DFT results

- Tl2NiCo3F12 (C2/m): r²SCAN+U atomic volume 15.1 Å³ per atom
- hexagonal PtSn: DFT (r2SCAN) atomic volume 20.3 Å³ per atom; vs measured: volume = 19.91 Å³/atom (diffraction)
- B2 NiAl (Pm-3m), +1% uniaxial strain along [110]: revTPSS atomic volume 11.7 Å³ per atom; vs measured: unstrained NiAl (Pm-3m): volume = 11.96 Å³/atom (diffraction)
- La3Ni2Sn4 (#12): DFT (r2SCAN) atomic volume 26.4 Å³ per atom
- laurite (RuS2): r²SCAN-L atomic volume 15.1 Å³ per atom; vs measured: volume = 14.72 Å³/atom (diffraction)
- Ba2NbAs3 (Pnma), no spin: DFT (r2SCAN) atomic volume 32.1 Å³ per atom
- TiPd12Bi3 (#123): DFT (r2SCAN) atomic volume 16.6 Å³ per atom
- Zr6Co2Zn (#71): DFT (r2SCAN) atomic volume 19.5 Å³ per atom
- Pd15PtSn4 (#123): DFT (r2SCAN) atomic volume 15.8 Å³ per atom
- Nb3Mo5 (Cmmm): rev-vdW-DF2 atomic volume 16.3 Å³ per atom
- CaPd3Si2 (#12): DFT (r2SCAN) atomic volume 16.8 Å³ per atom
- CaIn2PbI3Br3 (#1): hybrid DFT (HSE06) atomic volume 41.6 Å³ per atom
- Ti3HfAl8 (#156): r²SCAN+SOC atomic volume 16.1 Å³ per atom
- Mg2Cr3N5 (#194): DFT (r2SCAN) atomic volume 8.9 Å³ per atom
- La2Zn4GaSi3 (#115): DFT (r2SCAN) atomic volume 18.9 Å³ per atom
- Zr8Co2N (#12): DFT (r2SCAN) atomic volume 18.9 Å³ per atom
- ScGaO (#7): DFT (r2SCAN) atomic volume 14.3 Å³ per atom
- SrPb2Te2Se (#5): DFT (PBEsol) atomic volume 32.5 Å³ per atom
- Pd3Ag5 (Cmmm): DFT (r2SCAN) atomic volume 16.3 Å³ per atom
- Ca2ScNi7P3 (#119): DFT (r2SCAN) atomic volume 14.2 Å³ per atom
- Al0.875Mo0.125N (#186), random-alloy phase: DFT (r2SCAN) atomic volume 10.8 Å³ per atom
- Hg2USe2 (#12): r²SCAN+rVV10 atomic volume 28.3 Å³ per atom
- SrYAuSe3 (#63): PET-OMAD-S (machine-learned potential) atomic volume 24.4 Å³ per atom
- Nb5Te4 (#87): DFT (r2SCAN) atomic volume 22.2 Å³ per atom; vs measured: volume = 21.63 Å³/atom (diffraction)
- ZrMoO4 (#12): vdW-DF-cx atomic volume 11.4 Å³ per atom
- RbTc(PO4)2 (#12): DFT (r2SCAN) atomic volume 14.9 Å³ per atom
- Al7P6As (#160): DFT (PBEsol) atomic volume 20.8 Å³ per atom
- MgCd4S3Te2 (#160), +3% [0001] uniaxial strain: hybrid DFT (HSE06) atomic volume 29.2 Å³ per atom
- Ca2Cu6Ge5 (#139): DFT (r2SCAN) atomic volume 16.6 Å³ per atom
- Rb2CoF6 (#225), -1.2% [001] uniaxial strain: DFT (PBEsol) (remark: doubtful) atomic volume 16.5 Å³ per atom; vs measured: unstrained Rb2CoF6 (Fm-3m): volume = 16.82 Å³/atom (diffraction)
- Ba8IrPtAu2 (#10): DFT (r2SCAN) atomic volume 45.6 Å³ per atom
- Cr5P3 (#140): DFT (r2SCAN) atomic volume 12.1 Å³ per atom